Calculated properties

Crystal, Symmetry, Case, Functional, Remark, Result, experimental value
Al8PdSc2, P4/mmm, -, r2SCAN, -, plasma frequency 4.90 eV; rms Fermi velocity 7.42 ×10⁵ m/s; resistivity times mean free path 15.9 ×10⁻¹⁶ Ω m²; lowest plasma frequency 3.19 eV; highest plasma frequency 5.56 eV; resistivity times mean free path along best axis 12.8 ×10⁻¹⁶ Ω m², -
Sc7SbS5, Cmcm, -, r2SCAN, -, states at Fermi level with spin-orbit coupling 0.64 per eV per atom, -
SrPdIn3Ga, Cm, -1% uniaxial strain along [010], HSE06, -, volume 23.5 Å³/atom, -
Au4VSc, P4/mmm, "nickel-on-gold substitution (Ni(Au)) (next to 5 Au, 4 Sc and 1 V), 1 in 16", r2SCAN+rVV10, -, density of states within about 0.4 eV of the Fermi level 0.449 states/eV per atom; spin polarisation near the Fermi level 26.71 %; net spin moment of the cell 7.329 μB; largest spin moment on one atom 2.193 μB, -
cubic TaN(100) covered by TbTe(100), -, -, r2SCAN+rVV10, -, work of separation 1.27 J/m²; shortest distance across 2.33 Å; contact potential 0.18 eV, -
As2TeSe2, C2/m, "(201) surface, ending in Se over Se and AsTe, from the bulk band edges", HSE06, -, surface ionization energy 5.36 eV, -
potassium plumbite, P-1, -, r2SCAN, -, electron Frohlich coupling 2.84; electron polaron binding 110 meV; electron polaron mass 1.6 m_e; hole Frohlich coupling 5.77; mean longitudinal polar phonon 37 meV, -
Yb3P2S8, P-3m1, -, r2SCAN+rVV10, -, states at the Fermi level 0.50 per eV per atom, -
Hf5Ge3B, P6_3/mcm, -, r2SCAN, -, permittivity at 633 nm (ε1) 11; permittivity at 633 nm (ε2) 15, -
MoSeS, P-3m1, -, HSE06, -, computed band gap 0.99 eV, "MoSeS (Janus 1H monolayer, P3m1): optical gap = 1.75 eV (monolayer, 77 K, photoluminescence)"
TiY4Si2O9F6, Cmcm, -, r2SCAN, -, gap slope with pressure 11.2 meV/GPa; computed gap slope with log volume -1.55 eV; computed least direct gap slope with log volume -1.55 eV; hydrostatic bulk modulus 137 GPa, -
PtIr4Ca2B4, Fmmm, -, r2SCAN, -, plasma frequency 2.21 eV; rms Fermi velocity 5.55 ×10⁵ m/s; resistivity times mean free path 59.6 ×10⁻¹⁶ Ω m²; lowest plasma frequency 1.59 eV; highest plasma frequency 2.66 eV; resistivity times mean free path along best axis 45.5 ×10⁻¹⁶ Ω m², -
half-Heusler CoZrSb, -, Mössbauer signal from 121Sb nuclei, r2SCAN, -, isomer shift against InSb (Sb) 2.84 mm/s; quadrupole coupling (Sb) 0.00 mm/s, -
Bi2Mn2Ba2O, P6_3/mmc, -, r2SCAN+rVV10, -, energy above hull 0.0 meV/atom; cohesive energy 4.03 eV/atom; density 6.85 g/cm³; formation energy with spin-orbit coupling -1.251 eV/atom, -
C30H34, P-1, -, r2SCAN+rVV10, -, mean Bader basin volume (C) 9.6 Å³; mean Bader basin volume (H) 6.9 Å³, -
VLuPO, Pmma, "+2% biaxial strain in the (100) plane, other dimensions held", PBEsol+DMFT, -, largest lasting moment of a d shell in the paramagnet 2.837 μB; largest instantaneous moment of a d shell 3.009 μB, -
Sc3Gd5O12, P2_1/c, -, r2SCAN, -, volume 13.1 Å³/atom, -
CuLaC, C2/m, -, r2SCAN, -, nearest neighbours (C–C) 1.31 Å; nearest neighbours (Cu–Cu) 2.41 Å; nearest neighbours (La–C) 2.52 Å, -
lithium manganese dioxide(101) slab, I-42d, -, r2SCAN, -, surface energy 0.47 J/m2, -
CdAt2, Fdd2, -, HISS+SOC, -, computed band gap 1.50 eV, -
PbSi3CGe3, Amm2, "+2.25% biaxial strain in the (010) plane, other dimensions held", r2SCAN, -, "density of states within about 0.2 eV of the Fermi level 0.241 states/eV per atom; energy relative to the unstrained cell 8.327 meV/atom; mean in-plane stress, positive in tension 2.985 GPa", -
VMo2Rh9, P4/mmm, -, r2SCAN, -, volume 13.8 Å³/atom, -
skutterudite Pt4EuGe12, -, -, r2SCAN, -, "sizes of spin moments (with spin-orbit coupling, Eu) 6.76 μB", -
SnCdAg2S4, Pm, -, r2SCAN with spin–orbit coupling, "The undoped crystal's own electrons and holes change the coefficient by 10 μV/K or more up to 10²⁰ per cm³ at 300 K, up to 10²⁰ at 600 K and up to 10²⁰ at 900 K, and the second set's often at heavier doping and lower temperature too. Those values, of which some even have their sign reversed, hang on the gap, and on giving electrons and holes the same relaxation time. r2SCAN can close a real gap. HSE06 gives these bands a gap of 0.41 eV", undoped Seebeck coefficient (300 K) -25 μV/K; undoped Seebeck coefficient (600 K) -38 μV/K; undoped Seebeck coefficient (900 K) -50 μV/K, -